DFT results

Calculations on Ag1 F3 Mn1 (R-3c) (start: HSE06) with spin-polarised G0W0 from HSE06 (with PBE+U's spin-orbit coupling added) yield a fundamental gap from one-shot GW on top of HSE06 including spin–orbit effects of 4.78 eV and a conduction-band-edge exchange splitting ΔEex (G₀W₀/HSE06 + SOC) of 0.00 eV.
With GFN1-xTB (tight binding), we obtain for Co2 Ge1 Ni2 Si3 (Pm) (superlattice period 1 + 1) a mean atomic volume of 12.9 Å³ per atom.
With r2SCAN+rVV10, we obtain for Na7Sb6S13 (P-1) a ρ_calc of 3.70 g/cm³, an energy above the convex hull of competing phases of 27 meV atom⁻¹, an E_coh of 3.29 eV/atom and a DOS at EF of 0.18 per eV per atom.
Calculations on Al1 In1 O3 (R3m) (-1% equibiaxial strain in (0001)) with DFT (PBEsol) yield a lowest zone-center optical phonon frequency (negative if imaginary) of 179.7 cm-1, a direction-averaged lattice contribution to the thermal conductivity at 300 K of 29.41 W m-1 K-1, a phonon thermal conductivity κph in the plane normal to c at 300 K of 32.20 W m-1 K-1, a c-axis lattice thermal conductivity at 300 K of 23.84 W m-1 K-1 and a Tr(κL)/3 at 300 K with zero isotopic mass variance of 29.47 W m-1 K-1.
With r2SCAN with the coupling to phonons, we obtain for Al1 Si3 Y2 (Imm2) an electronic heat capacity coefficient γel (r2SCAN functional) of 8.23 mJ/(mol K²).
Calculations on antimony selenide iodide (P3m1) with r2SCAN, of the electrons alone, at long wavelengths yield a birefringence magnitude of 0.973 and a n of 3.350.
Calculations on K1 Sb1 Sn1 (P63mc) with DFT (PBE) yield a formation energy from the elements of -0.35 eV/atom.
Calculations on a 2D sheet of Br1 P1 Zn2 with DFT (PBEsol) yield a lattice parameter a of 3.959 Å, a mean nearest-neighbour distance of 2.354 Å, a height difference Δz between the highest and lowest atoms of 3.625 Å, a shortest center-to-vertex distance in the P coordination polyhedron of 2.249 Å and a maximum first-shell bond length around phosphorus of 2.287 Å.
Calculations on Ag1 Co2 Mo1 (P4/mmm) with MACE-MPA-0 (machine-learned potential) yield a G_VRH of 70.55 GPa, an E_Hill of 187.1 GPa, an elastic stiffness constant C11 of 250.2 GPa, an elastic stiffness constant C12 of 97.60 GPa, an elastic stiffness constant C13 of 173.8 GPa and an elastic stiffness constant C33 of 266.3 GPa.
With r2SCAN meta-GGA, we obtain for Ga4 Li1 Ni1 Pt1 (P4/mmm) a ρ_calc of 8.91 g/cm³, an energy above the convex hull of competing phases of -17 meV atom⁻¹, an E_coh of 3.88 eV/atom and a DOS at EF of 0.31 per eV per atom.
Calculations on Pb1 S2 Se1 Zn2 (I-4m2) with PET-OMat-S (machine-learned potential) yield a lowest zone-center optical phonon frequency (negative if imaginary) of 39.80 cm-1.
With HSE06 hybrid DFT, we obtain for Cu1 Na1 S1 (Pnma) a computed minimum direct energy gap of 1.74 eV.
Calculations on CaIr3B4 (P63/m) with DFT (PBEsol) yield a spin polarization of the current (negative for minority spin) of 0.0 % and a plasma frequency anisotropy ωp,max/ωp,mid of 2.9.
Calculations on Os1 Sc2 (I4/mmm) with r2SCAN meta-GGA yield a formation energy from the elements of -0.44 eV/atom.
With DFT (PBEsol), we obtain for InAl3P4 (R3m) (on the lattice of InAl3As4) a computed bandgap of 1.32 eV.
Calculations on alpha-titanium (P63/mmc) (-1.6% equibiaxial strain in (0001)) with SevenNet-l3i5 (machine-learned potential) (remark: without LO-TO splitting) yield a highest phonon wavenumber at q = 0 (without LO–TO splitting) of 103 cm-1.
Calculations on Ni2 Sc1 Zr3 (Pmc21) with r2SCAN meta-GGA yield a mean atomic volume of 18.8 Å³ per atom.
Calculations on Pt4 Rb3 Tl3 (Cmmm) with r2SCAN meta-GGA yield a computed bandgap of 0.00 eV.
With r2SCAN+rVV10, we obtain for potassium auride (Cmcm) a computed minimum direct energy gap of 0.26 eV.
With DFT-LDA, we obtain for gamma-MoC (P-6m2) a DOS within ~0.2 eV of EF of 0.209 states/eV per atom and a mean Fermi velocity ⟨vF⟩ of 5.778 10⁵ m/s.
With r2SCAN meta-GGA, we obtain for Ga2 Mn2 O11 Sr4 (Cmmm) a maximum local moment m_max of 2.42 μB, a saturation magnetic polarisation Js of 0.00 T and an energetic preference for ferromagnetism over the lowest-lying alternative ordering of -52 meV per magnetic atom. Experiment gives Sr2MnGaO5.5 (alloy, P4/mmm) an ordered moment of 2.1 μB (for Mn, neutron powder diffraction).
Calculations on ordered Ga0.5Al0.5N (Pmn21) with PET-MAD, harmonic (on a structure that the potential relaxed and DFT didn't) yield a lowest zone-center optical phonon frequency (MLIP, imaginary shown as negative) of 169 cm-1, a ML-potential frequency of the top Gamma-point phonon excluding the LO shift of 745 cm-1, a phonon ω_min over cell-doubling q (ML potential, < 0 if imaginary) of 89 cm-1, a most negative phonon frequency (MLIP, 0 if no imaginary modes) of 0 cm-1, a highest phonon frequency from a machine-learned interatomic potential of 816 cm-1 and a ⟨ωph⟩ (ML potential) of 473 cm-1.
Calculations on K2 Pt1 (Fm-3m) with HSE06@PBE yield a computed lowest direct band-gap energy E_dir of 2.768 eV.
With r2SCAN+U, we obtain for Li3 O8 V3 (R-3m) a maximum local moment m_max of 0.61 μB, a saturation magnetic polarisation Js of 0.17 T, an abs((N_↑ − N_↓)/(N_↑ + N_↓)) at EF of 100 % and an energetic preference for ferromagnetism over the lowest-lying alternative ordering of 1 meV per magnetic atom.